First-principles data

1. K on BP(001): r2SCAN γ_int 0.41 J/m2
2. CsPbBr3(100) (Pm-3m)/InN(11-20) (P6_3mc) stack: r²SCAN+rVV10 ideal work of separation 1.00 J/m2, minimum interfacial distance 2.33 Å, interfacial dipole energy -0.15 eV
3. Y5O4(TeO3)2Br3 (C2/m): r2SCAN number of 4p electrons per bromine atom in filled states 5.5, mean energy of the filled bromine 4p states measured from the valence band edge -1.05 eV, number of 2p electrons per oxygen atom in filled states 4.9, mean energy of the filled oxygen 2p states measured from the valence band edge -2.17 eV
4. c-boron nitride, vacancy–carbon complex (VB–CN): PBE0 (remark: C_N–v_B can rearrange into a lower defect) (0/-) thermodynamic transition level above the valence band edge 2.45 eV, (-/2-) thermodynamic transition level above the valence band edge 3.05 eV
5. MnPtGa (P-6m2): r2SCAN ρλ figure of merit along the worst transport axis 13.0 ×10⁻¹⁶ Ω m², spin polarization of the current 34 %
6. Ca2Cd5(110) (Ibam): r2SCAN γ_surf 0.6 J/m2
7. InAlSe2 (I4/mcm): HSE06 net spin moment 0.0 μB per atom
8. Tl3CaPu2Te6 (C2/m): r²SCAN+rVV10 EFG Vzz (Ca) 0.36 ×10²¹ V/m², calcium electric field gradient (EFG) asymmetry parameter 0.31, Ca quadrupolar coupling constant CQ (absolute value) 0.352 MHz, maximum calcium nuclear quadrupole resonance (NQR) frequency 0.075 MHz
9. C9H10ClNO3 (Cc): HSE06 calculated band-gap energy 5.0 eV
10. LaCu6P2 (P4/mmm): r2SCAN Bader partial charge averaged over La sites 1.61 e, Bader partial charge averaged over Cu sites 0.06 e, Bader partial charge averaged over P sites -0.98 e
11. CaMgAgGa (F-43m): PET-OMAD-S (machine-learned potential) ΔEf -0.3 eV/atom
12. melt-quenched amorphous silicon-nitrogen-oxygen (36.4 at.% Si, 18.2 at.% N and 45.5 at.% O), oxygen-on-nitrogen antisite defect (ON), site average: HSE06 (remark: this method missed its lab check in oxides; a learned potential made the glass; HSE06 spreads holes too much in silica; often inside a band) vertical charge transition level above the VBM, charge 0 to -1 5.78 eV, E_CBM − ε_vert(0→-1) -0.29 eV
13. Fe3V(PO4)4 (Pm): r²SCAN+U modulus of elasticity in shear 53 GPa, Young's modulus 124 GPa
14. Rb2P3 (Fddd): r²SCAN+rVV10 formation energy relative to the convex hull 0.0 meV/atom, energy of cohesion 3.03 eV/atom, ρ 2.80 g cm⁻³
15. Ruddlesden–Popper Nd2Ti2O5S2, interstitial hydrogen (H(i)): r²SCAN with HSE06 band edges (remark: 4f levels left out) (+/0) thermodynamic transition level below the conduction band edge 0.00 eV
16. RbSrZnF6 (Imma): r2SCAN number of 4p electrons per rubidium atom in filled states 6.0, mean energy of the filled rubidium 4p states measured from the valence band edge -6.82 eV, number of 3d electrons per zinc atom in filled states 9.7, mean energy of the filled zinc 3d states measured from the valence band edge -4.63 eV, number of 2p electrons per fluorine atom in filled states 5.7, mean energy of the filled fluorine 2p states measured from the valence band edge -1.54 eV
17. FeTa3N6 (Pnma): r2SCAN ΔEf -0.9 eV/atom
18. NaCaInBr4 (Imma): r²SCAN+rVV10 shifted to the HSE06 gap threshold energy for direct absorption of 1 per micrometer 4.04 eV, calculated excess of the optical onset over the energy gap 0.18 eV, threshold energy for direct absorption of 10 per micrometer 4.13 eV, direct absorption coefficient at 589 nm 0.00 per μm, η_max of an ideal 0.5 μm thick solar cell (direct transitions only) 0.0 %
19. hafnium zirconate (Pc), yttrium–aluminum complex (YZr–AlHf), ordered alloy: PBE0 (remark: the host may rearrange around Al_Hf–Y_Zr(0)) pair binding energy (Al(Hf)^{0} + Y(Zr)^{0} -> (Al(Hf)-Y(Zr))^{0}, positive if bound) 1.33 eV
20. Y5Ag2Bi (I4/mcm): r2SCAN DOS at EF with SOC 0.91 per eV per atom
21. SnGeSeTe (Cc), (010) surface, 8.4 Å film: PBEsol calculated minimum direct band gap 0.630 eV
22. MoP2 (Cmc21), (100) surface, 7.8 Å film: PBEsol calculated band-gap energy 0.0 eV; vs measured: bulk MoP2 (orthorhombic Cmc21): band gap 0 eV (metallic, no gap)
23. Hf2NiGe (P2_1/m): r2SCAN atomic volume 17 A^3/atom
24. SrMo6S8 (R-3), sulfur-site phosphorus (PS) (3-fold site), on 1 of 16 sublattice sites: r2SCAN electronic density of states near the Fermi level (within about 0.4 eV) 0.475 states/eV per atom